Simulation summary

According to PBE+D3, rhombohedral Sb (space group R-3m) has an elastic stiffness c33 of 55.2 GPa, an elastic stiffness c44 of 46.3 GPa and an elastic stiffness c66 of 41.1 GPa. Experimentally, Sb (R-3m) has a C33 of 45 GPa (single crystal, 295 K), a C44 of 39.5 GPa (α-As type) and a C66 of 34.2 GPa (single crystal, 298 K).
At the HSE06 level, Ca2Pt3Cu (space group R-3m, rhombohedral) shows an elastic stiffness c33 of 199.4 GPa, an elastic stiffness c44 of 39.33 GPa, an isotropic Poisson ratio (VRH) of 0.312, a speed of sound (longitudinal, polycrystalline) of 4.134 km/s, a speed of sound (shear waves, polycrystal) of 2.161 km/s and a Debye temperature derived from elastic moduli of 273.5 K.
At the PBE0 level, rock-salt AgCl (space group Fm-3m) shows an elastic stiffness c33 of 55.9 GPa, an elastic stiffness c44 of 7.5 GPa and an elastic stiffness c66 of 7.5 GPa. When it is measured, the C44 is 6.25 GPa (single crystal, 293 K, ultrasonic).
At the PBEsol level, LaNiBN (space group P4/nmm) shows an elastic stiffness c33 of 219.0 GPa, an elastic stiffness c44 of 71.09 GPa, an isotropic Poisson ratio (VRH) of 0.326, a speed of sound (longitudinal, polycrystalline) of 5.901 km/s, a speed of sound (shear waves, polycrystal) of 3.000 km/s and a Debye temperature derived from elastic moduli of 429.8 K. Experimentally, it has a Debye temperature of 412 K (polycrystal, calorimetric, heat capacity).
According to PBEsol, Ca2Au3Si (space group R-3m, rhombohedral) has an elastic stiffness c33 of 146.6 GPa, an elastic stiffness c44 of 33.09 GPa, an isotropic Poisson ratio (VRH) of 0.323, a speed of sound (longitudinal, polycrystalline) of 3.818 km/s, a speed of sound (shear waves, polycrystal) of 1.952 km/s and a Debye temperature derived from elastic moduli of 241.6 K.
According to BEEF-vdW, vuorelainenite (MnV2O4) has an elastic stiffness c33 of 182 GPa, an elastic stiffness c44 of 43.3 GPa and an elastic stiffness c66 of 43.3 GPa.
According to PBE0-1/3, ZnTe (space group R3m, rhombohedral) has an elastic stiffness c33 of 97.95 GPa, an elastic stiffness c44 of 21.08 GPa, an isotropic Poisson ratio (VRH) of 0.285, a speed of sound (longitudinal, polycrystalline) of 3.859 km/s, a speed of sound (shear waves, polycrystal) of 2.115 km/s and a Debye temperature derived from elastic moduli of 229.1 K. Measurements on ZnTe (F-43m) find a Poisson's ratio of 0.3 (isotropic average of measured elastic constants) and a longitudinal speed of sound of 3.8 km/s (298 K). Measurements on ZnTe (zinc blende, F-43m) find a Debye temperature of 215 K (effective value from Lamb-Mössbauer factor, 67Zn Mössbauer recoil-free fraction).
According to PBEsol, Sr2TiPd3As4 (space group P-4m2, tetragonal) has an elastic stiffness c33 of 135.5 GPa, an elastic stiffness c44 of 34.18 GPa and an isotropic Poisson ratio (VRH) of 0.351.
According to B3LYP, pyrite-type PtAs2 has an elastic stiffness c33 of 299 GPa, an elastic stiffness c44 of 75.5 GPa and an elastic stiffness c66 of 75.5 GPa.
At the PBEsol level, TaCoGe (space group P4/nmm, tetragonal) shows an elastic stiffness c33 of 420.4 GPa, an elastic stiffness c44 of 76.82 GPa, an isotropic Poisson ratio (VRH) of 0.309, a speed of sound (longitudinal, polycrystalline) of 5.312 km/s, a speed of sound (shear waves, polycrystal) of 2.794 km/s and a Debye temperature derived from elastic moduli of 387.6 K.
At the AM05 level, chalcopyrite CuGaTe2 shows an elastic stiffness c33 of 76.6 GPa, an elastic stiffness c44 of 35.7 GPa and an elastic stiffness c66 of 35.9 GPa.
According to r2SCAN, NbZrInC (space group P-3m1, trigonal) has an elastic stiffness c33 of 257.1 GPa, an elastic stiffness c44 of 95.96 GPa, an isotropic Poisson ratio (VRH) of 0.225, a speed of sound (longitudinal, polycrystalline) of 6.039 km/s, a speed of sound (shear waves, polycrystal) of 3.596 km/s and a Debye temperature derived from elastic moduli of 460.4 K.
According to PBEsol, Zn3Al2Se6 (space group R3, rhombohedral) has an elastic stiffness c33 of 102.4 GPa, an elastic stiffness c44 of 21.72 GPa, an isotropic Poisson ratio (VRH) of 0.270, a speed of sound (longitudinal, polycrystalline) of 4.054 km/s, a speed of sound (shear waves, polycrystal) of 2.277 km/s and a Debye temperature derived from elastic moduli of 263.9 K.
According to PBEsol, BaCdGa3 (space group I-4m2) has an elastic stiffness c33 of 84.21 GPa, an elastic stiffness c44 of 41.94 GPa, an isotropic Poisson ratio (VRH) of 0.251, a speed of sound (longitudinal, polycrystalline) of 3.727 km/s, a speed of sound (shear waves, polycrystal) of 2.150 km/s and a Debye temperature derived from elastic moduli of 250.2 K.
According to MS2, rhombohedral Bi2Te3 (space group R-3m) has an elastic stiffness c33 of 9.8 GPa, an elastic stiffness c44 of 12.6 GPa and an elastic stiffness c66 of 22.4 GPa. In the lab, it shows a C33 of 52 GPa (Brillouin scattering near the c axis), a C44 of 27.4 GPa (at room temperature, on a single crystal) and a C66 of 23.35 GPa (single crystal, 300 K, sound velocity).
At the r2SCAN level, AlB2-type TaB2 (space group P6/mmm) shows an elastic stiffness c33 of 473.4 GPa, an elastic stiffness c44 of 225.3 GPa, an isotropic Poisson ratio (VRH) of 0.227, a speed of sound (longitudinal, polycrystalline) of 6.975 km/s, a speed of sound (shear waves, polycrystal) of 4.145 km/s and a Debye temperature derived from elastic moduli of 654.2 K. As measured, it has a Debye temperature of 452 K (calorimetric, low-temperature heat capacity).